Simulation summary

We ran DFT (PBEsol) on trigonal KSnAs (P3m1) and found that its formation energy is -0.4 eV per atom.
When C32H22O2 (P21/c) is calculated with PBEsol+D3(BJ), the theoretical band gap is 1.7 eV.
When an yttrium-site vacancy in cubic pyrochlore yttrium pyrogermanate is calculated with r2SCAN with HSE06 band edges, the emission width at 300 K (electron capture at charge -2) is 0.71 eV.
When orthorhombic Cd3HgSe4 (Pmm2) is calculated with DFT (r2SCAN), the formation energy is -0.6 eV per atom.
We ran r2SCAN+rVV10 on C18H20N6O10 (C2) and found that its electrons per atom (filled shells, N 2p) is 2.9 and its band centre from the valence band top (filled shells, N 2p) is -5.86 eV.
We ran PET-MAD-S 1.6 (machine-learned potential) on tetragonal TlAlPAs (P-4m2) (remark: without LO-TO splitting) and found that its highest zone-center phonon frequency is 399 cm⁻¹.
When monoclinic Ge5C3 (Cm) (+1% biaxial strain in the (001) plane) is calculated with PET-OMat-S (machine-learned potential) (remark: without LO-TO splitting), the highest zone-center phonon frequency is 898 cm⁻¹.
When rock-salt cadmium sulfide is calculated with r2SCAN+rVV10, the theoretical least direct gap is 2.46 eV. When CdS (P63mc) is measured, the band gap is 2.42 eV (bulk).
We ran r2SCAN+rVV10 on P-3m1 Ag2F(01-11) on Im-3m Fe(110) and found that its work of separation is 2.51 J/m², its shortest distance across is 2.17 Å and its contact potential is -0.25 eV.
When orthorhombic W3Mo2 (Fmmm) (-0.75% uniaxial strain along [001]) is calculated with DFT (LDA) (remark: doubtful), the energy relative to the unstrained cell is 0.972 meV/atom.
When orthorhombic C4N4S3 (Pbcn) is calculated with r2SCAN+rVV10, the theoretical least direct gap is 3.01 eV.
When orthorhombic Ba3Ge (Cmcm) is calculated with r2SCAN+rVV10, the shear modulus is 10 GPa and the Young's modulus is 24 GPa.
We ran r2SCAN+SOC on tetragonal MgCdZn2Te4 (I-42m) and found that its undoped Seebeck coefficient (900 K) is -555 μV/K.
We ran DFT (r2SCAN) on cubic CaNi4Sb12 (Im-3) and found that its wavelength (dip in reflectance) is 440 nm and its reflectance (dip in reflectance) is 56 %.
We ran DFT (r2SCAN) on rhombohedral Ba2SrTeO6 (R-3) and found that its mean linear thermal expansion at 300 K is 9.5 ppm/K, its fully quasi harmonic thermal expansion at 300 K is 10.3 ppm/K, its mean Gruneisen parameter at 300 K is 1.44, its thermal pressure at 300 K is 3.0 MPa/K, its zero point swelling is 0.60 % of volume and its volume at 300 K is 16.10 Å³/atom.
When a substitutional magnesium impurity at the yttrium site in 2H-YCuO2 (P63/mmc) is calculated with r2SCAN with HSE06 band edges (remark: further charges may be stable), the zero phonon line (electron capture at charge 0) is 3.23 eV, the relaxation energy (electron capture at charge 0) is 0.56 eV, the mean phonon energy (electron capture at charge 0) is 58 meV, the lower bound on the Huang Rhys factor (electron capture at charge 0) is 9.8, the classical barrier to nonradiative capture (electron capture at charge 0) is 3.15 eV and the emission peak if radiative (electron capture at charge 0) is 2.66 eV.
When Ca2YAu6 (C2/m) is calculated with DFT (r2SCAN), the reflectance (450 nm) is 47 %, the reflectance (550 nm) is 52 %, the reflectance (633 nm) is 55 % and the reflectance (650 nm) is 56 %.
We ran r2SCAN+U on monoclinic Rb2Cu2NiF6 (C2/m) and found that its nearest neighbours (Cu–F) is 1.86 Å, its nearest neighbours (Ni–F) is 2.01 Å and its nearest neighbours (Rb–F) is 2.78 Å.
When ZrPdSn (Pnma) is calculated with DFT (r2SCAN), the density of states within about 0.4 eV of the Fermi level is 0.632 states/eV per atom.
When tetragonal Rh4PdAl5 (P4/mmm) is calculated with DFT (r2SCAN), the interband ε2 (0.5 eV) is 44, the interband ε2 (0.75 eV) is 55, the interband ε2 (1 eV) is 32, the interband ε2 (1.25 eV) is 20, the interband ε2 (1.5 eV) is 16 and the interband ε2 (2 eV) is 11.
When SrCdZnSi2 (I-4m2) is calculated with DFT (r2SCAN), the formation energy is -0.3 eV per atom.
We ran PET-OMAD-S (machine-learned potential) on orthorhombic Ca2HfS4 (Pbam) and found that its shear modulus (Hill average) is 30.61 GPa, its Young's modulus (Hill average) is 78.56 GPa, its Poisson's ratio (Hill average) is 0.283, its longitudinal speed of sound in a polycrystal is 4.911 km/s, its transverse speed of sound in a polycrystal is 2.700 km/s and its elastic Debye temperature is 320.4 K.
We ran r2SCAN+U on FeScO3 (P63/mmc) and found that its largest atomic moment is 3.81 μB, its magnetisation is 0.00 T and its lead of parallel spins over the best other order is -216.9 meV per magnetic atom. As measured, FeScO3 (R3c) has an ordered moment of 3.71 μB (for Fe, 5 K, neutron powder diffraction).
When tetragonal Sr2FeO2F2 (I4/mmm) (-3.6% uniaxial strain along [110]) is calculated with DFT (PBEsol) (remark: doubtful; without LO-TO splitting), the highest zone-center phonon frequency is 551 cm⁻¹.